{"formula": "monoclinic C14H12N2NiO2", "sg": "No. 14", "xc": "r2SCAN+rVV10", "calculated direct band gap [eV]": 1.81}
{"formula": "triclinic Cu3 F12 Fe1 K2", "sg": "No. 2", "xc": "r2SCAN+U", "calculated direct band gap [eV]": 0.07}
{"formula": "orthorhombic La2 O6 W1", "sg": "No. 61", "xc": "r2SCAN+rVV10", "calculated direct band gap [eV]": 3.63}
{"formula": "colquiriite-type LiCaGaF6", "xc": "GW (G0W0@r2SCAN)", "calculated direct band gap [eV]": 11.84, "VBM quasiparticle weight Z": 0.81, "quasiparticle weight at the conduction band minimum": 0.89, "calculated Eg (with SOC) [eV]": 11.76, "calculated lowest direct bandgap including spin-orbit interaction [eV]": 11.83}
{"formula": "rhombohedral Ca3 F2 Nb4 O12", "sg": "No. 166", "xc": "HSE06", "calculated direct band gap [eV]": 4.53}
{"formula": "tetragonal Rb1 Se2 Tl1", "sg": "No. 140", "xc": "HSE06", "calculated direct band gap [eV]": 1.99, "calculated Eg (with SOC) [eV]": 1.76, "calculated lowest direct bandgap including spin-orbit interaction [eV]": 1.84}
{"formula": "CsKVCl6", "sg": "Cm", "xc": "HSE06", "calculated direct band gap [eV]": 2.20}
{"formula": "orthorhombic Al1 F6 Rb1 V1", "sg": "No. 74", "xc": "HSE06", "calculated direct band gap [eV]": 3.55}
{"formula": "monoclinic Li2 Mn1 S4 Zr1", "sg": "No. 10", "xc": "HSE06", "calculated direct band gap [eV]": 1.02}
{"formula": "6H hexagonal perovskite rubidium magnesium trichloride", "xc": "HSE06", "calculated direct band gap [eV]": 6.32, "calculated Eg (with SOC) [eV]": 6.31}
{"formula": "orthorhombic perchloroethane", "xc": "HSE06", "calculated direct band gap [eV]": 6.07, "calculated Eg (with SOC) [eV]": 6.05}
{"formula": "hexagonal Cu1 Fe1 In2 O5", "sg": "No. 187", "xc": "r2SCAN+U+rVV10", "calculated direct band gap [eV]": 1.27}
{"formula": "cubic Ba1 I8 Rb6", "sg": "No. 225", "xc": "HSE06", "calculated direct band gap [eV]": 4.96}
{"formula": "trigonal Ba8 Nb4 O24 Ti3", "sg": "No. 156", "xc": "HSE06", "calculated direct band gap [eV]": 3.56, "calculated Eg (with SOC) [eV]": 3.56}
{"formula": "orthorhombic As1 Cu1 Ge1 Te1", "sg": "No. 24", "xc": "HSE06", "calculated direct band gap [eV]": 0.47, "D_calc [g cm⁻³]": 5.75, "E_compound − E_competing phases [meV per atom]": 39}
{"formula": "rhombohedral F4 La2 S1", "sg": "No. 166", "xc": "HSE06", "calculated direct band gap [eV]": 4.84, "calculated Eg (with SOC) [eV]": 4.79, "D_calc [g cm⁻³]": 5.67, "E_compound − E_competing phases [meV per atom]": 4}
{"formula": "hexagonal B9 Ba3 Lu1 O18", "sg": "No. 176", "xc": "HSE06", "calculated direct band gap [eV]": 7.47, "calculated Eg (with SOC) [eV]": 7.13, "calculated lowest direct bandgap including spin-orbit interaction [eV]": 7.46}
{"formula": "monazite-type lead(II) selenate", "xc": "r²SCAN", "calculated direct band gap [eV]": 4.17, "calculated Eg (with SOC) [eV]": 3.82, "experiment": "band gap 4.3 eV (powder, diffuse reflectance)"}
{"formula": "rhombohedral In1 Sb1 Te3", "sg": "No. 160", "xc": "r2SCAN+rVV10", "calculated direct band gap [eV]": 1.00}
{"formula": "Rb2AgSbS4", "sg": "P21/c", "xc": "HSE06", "calculated direct band gap [eV]": 2.60, "calculated Eg (with SOC) [eV]": 2.60, "calculated lowest direct bandgap including spin-orbit interaction [eV]": 2.60}
{"formula": "rhombohedral Ge1 In1 Te3", "sg": "No. 148", "xc": "HSE06", "calculated direct band gap [eV]": 1.26, "calculated Eg (with SOC) [eV]": 0.93}
{"formula": "monoclinic C6 Cu1 Fe1 K2 N6", "sg": "No. 12", "xc": "HSE06", "calculated direct band gap [eV]": 3.24}
{"formula": "monoclinic C13H11N3O3S", "sg": "No. 5", "xc": "HSE06", "calculated direct band gap [eV]": 2.49, "calculated Eg (with SOC) [eV]": 2.48}
{"formula": "TaMo2TcS8", "sg": "Cmcm", "xc": "HSE06+D3", "calculated direct band gap [eV]": 1.55, "calculated Eg (with SOC) [eV]": 0.96, "D_calc [g cm⁻³]": 5.97, "E_compound − E_competing phases [meV per atom]": 4}